DFT results

1. K3Ta3O6(BO3)2 (space group P-62m), at T = 300 K: r²SCAN κ-weighted median phonon group velocity for transport along the most conductive direction 3.3 km s⁻¹, median phonon scattering time for heat-carrying modes in the direction of best heat conduction 0.97 ps
2. Co3TeO8 (space group R-3m): r2SCAN+U average volume per atom 11.1 Å^3/atom
3. Ta2O5 (100) (C2/c) covered by MgB9N (0001) (R-3m): r2SCAN+rVV10 with HSE06 band edges hole barrier from MgB9N into Ta2O5 2.49 eV, electron barrier from Ta2O5 into MgB9N 0.153 eV
4. Pd7Se2 (001) (P21/c) on KMgH3 (110) (Pm-3m): r2SCAN+rVV10 with HSE06 band edges (remark: this method failed a lab check: a barrier's change between two metals on one substrate) n-SBH 0.51 eV, p-SBH 3.10 eV
5. hexagonal Mn3Sn (space group P63/mmc): r2SCAN+DMFT at 600 K with a fixed double counting, paramagnetic, with an assumed rate for phonons ρ_DMFT(600 K) 207 uOhm cm, thermoelectric power calculated within DMFT at 600 K 5.5 uV/K
6. Y2Cu2Ga (space group C2/c): r²SCAN formation energy -0.42 eV/atom
7. monoclinic Ba2BiSbO6, V_O center, 4i position, fractional coordinates 0.27, 0, 0.21: r2SCAN with HSE06 band edges number of unpaired electrons in the +2 charge state 0.00, number of unpaired electrons in the 0 charge state 0.00, number of unpaired electrons in the -1 charge state 1, number of unpaired electrons in the -2 charge state 0.00
8. KN3 (space group P4/mmm): PET-OMat-S (machine-learned potential) (remark: without LO-TO splitting) highest optical phonon frequency at Γ 2183 cm⁻¹ [experiment: KN3 (I4/mcm): highest zone-centre phonon 2030 cm⁻¹ (powder, IR spectroscopy)]
9. Au8CuIn2 (space group Immm), neutral In-on-Au antisite (12-fold site), 33-atom cell, from the pure elements: r²SCAN E_form -0.18 eV
10. Mg2Zn2SnHg3Te8 (space group C2): HSE (remark: doubtful: it includes the strain energy of another functional's geometry) formation energy referenced to the I-42m phases of MgZnHg2Te4 and MgZnSn2Te4 10.63 meV per atom
11. Ba7Ge(BO3)6 (space group R-3): r²SCAN Ba RMS displacement per axis at 0 K 0.039 Å, Ge RMS displacement per axis at 0 K 0.035 Å, B RMS displacement per axis at 0 K 0.054 Å, O RMS displacement per axis at 0 K 0.061 Å
12. In4GaPAs4 (space group Imm2), -0.8% uniaxial strain along [010]: r²SCAN maximum distance from In to its first-shell neighbors 2.629 Å, mean lateral strain ε_lat 0.210 %
13. Hf6CO (space group C2/m): r²SCAN Hf-5d N(E_F) per eV per Hf atom 0.61, C-2p N(E_F) per eV per C atom 0.12, O-2p N(E_F) per eV per O atom 0.039
14. ZnCm6Si2S14 (space group P3): r²SCAN total moment μ_tot 0.00 μB per formula unit
15. Cu2ZrTe2Se (space group C2/m): HSE06 + SOC relaxation-time-normalized electrical conductivity of the undoped crystal along its most conductive axis at room temperature 3.5e-05 ×10¹⁸ per Ω m s, relaxation-time-normalized electrical conductivity of the undoped crystal along its most conductive axis at 600 K 0.030 ×10¹⁸ per Ω m s, relaxation-time-normalized electrical conductivity of the undoped crystal along its most conductive axis at 900 K 0.35 ×10¹⁸ per Ω m s, electrical conductivity divided by relaxation time (undoped, second-best conducting axis, 300 K) 9.6e-06 ×10¹⁸ per Ω m s, electrical conductivity divided by relaxation time (undoped, second-best conducting axis, 600 K) 0.0084 ×10¹⁸ per Ω m s, electrical conductivity divided by relaxation time (undoped, second-best conducting axis, 900 K) 0.10 ×10¹⁸ per Ω m s
16. BaYAgSe3 (space group Cmcm), electrons as charge carriers: HSE06 + SOC 900 K Seebeck coefficient when doped to 1e+18 carriers per cubic centimeter -593 uV/K, 900 K Seebeck coefficient when doped to 1e+19 carriers per cubic centimeter -395 uV/K, 900 K Seebeck coefficient when doped to 1e+20 carriers per cubic centimeter -207 uV/K, 900 K Seebeck coefficient when doped to 1e+21 carriers per cubic centimeter -67 uV/K